Calculated properties

At the PBEsol, at 300 K with vibrations level, Ti3Mo2Si3C in P63/mcm shows a volume at 300 K with vibrations by PBEsol of 13.42 Å³ per atom.

According to PBEsol, at 300 K with vibrations, PrPd2Hg4Tl3 intermetallic in I-4m2 has a volume at 300 K with vibrations by PBEsol of 23.92 Å³ per atom.

At the PBEsol, at 300 K with vibrations level, thiospinel Zr2CuS4 shows a volume at 300 K with vibrations by PBEsol of 19.61 Å³ per atom.

According to PBEsol, at 300 K with vibrations, the scandium niobium nitride ScNbN2 in P63/mmc has a volume at 300 K with vibrations by PBEsol of 10.67 Å³ per atom.

According to PBEsol, at 300 K with vibrations, Y2ScPt3 intermetallic in Immm has a volume at 300 K with vibrations by PBEsol of 20.15 Å³ per atom.

According to PBEsol, at 300 K with vibrations, B2 AgSc in Pm-3m has a volume at 300 K with vibrations by PBEsol of 19.61 Å³ per atom. In the lab, AgSc (Pm-3m) shows a volume of 19.86 Å³/atom (diffraction).

According to PBEsol, at 300 K with vibrations, the yttrium aluminum silicide YAlSi in Cmcm has a volume at 300 K with vibrations by PBEsol of 19.38 Å³ per atom. In the lab, it shows a volume of 19.57 Å³/atom (diffraction).

According to PBEsol, at 300 K with vibrations, lithium tetraborate (Li2B4O7) in I41cd has a volume at 300 K with vibrations by PBEsol of 9.16 Å³ per atom. Experiment gives Li2B4O7 (I41cd) a volume of 8.85 Å³/atom (diffraction).

According to PBEsol, at 300 K with vibrations, the barium bismuth oxide Ba4Bi2O in I4mm has a volume at 300 K with vibrations by PBEsol of 36.79 Å³ per atom.

At the PBEsol, at 300 K with vibrations level, Al4CS4 in I-4 shows a volume at 300 K with vibrations by PBEsol of 18.28 Å³ per atom.

According to PBEsol, at 300 K with vibrations, the radium gold germanide Ra2Au3Ge5 in Ibam has a volume at 300 K with vibrations by PBEsol of 23.26 Å³ per atom.

According to PBEsol, at 300 K with vibrations, zinc blende boron phosphide in F-43m has a volume at 300 K with vibrations by PBEsol of 11.66 Å³ per atom. As measured, it has a volume of 11.68 Å³/atom (diffraction).

At the PBEsol, at 300 K with vibrations level, the promethium erbium indium telluride PmErIn2Te4 in R-3m shows a volume at 300 K with vibrations by PBEsol of 32.79 Å³ per atom.

According to PBEsol, at 300 K with vibrations, the samarium thorium nitride SmThN2 in R-3m has a volume at 300 K with vibrations by PBEsol of 16.48 Å³ per atom.

At the PBEsol, at 300 K with vibrations level, Y2PSe in I41/amd shows a volume at 300 K with vibrations by PBEsol of 22.73 Å³ per atom.

At the PBEsol, at 300 K with vibrations level, PrMgAu2 intermetallic in P63/mmc shows a volume at 300 K with vibrations by PBEsol of 22.36 Å³ per atom.